DFT results

CuC2N3 (Cmcm, no. 63) / r2SCAN+rVV10 (remark: without LO-TO splitting) / highest Γ-point phonon frequency 2397 cm⁻¹ [experimental value: highest zone-centre phonon 2294 cm⁻¹ (powder, Raman and infrared spectroscopy)]
KNa(OH)2 (I4/mcm) / DFT (r2SCAN) / average volume per atom 11.8 A^3/atom
PbAl2Ti2O8 (P-3, no. 147) / DFT (r2SCAN) / mean Bader effective charge Q_B of Pb 1.53 e / mean Bader effective charge Q_B of Al 2.57 e / mean Bader effective charge Q_B of Ti 2.27 e / mean Bader effective charge Q_B of O -1.40 e
Ca2Cu3PdGe2P2 (C2, no. 5), under biaxial strain of +1.6% in the (001) plane / DFT (r2SCAN) / density of states within about 0.2 eV of the Fermi energy 0.251 states/eV per atom / strain energy 3.911 meV atom⁻¹ / half-trace of the in-plane stress tensor (compression negative) 2.460 GPa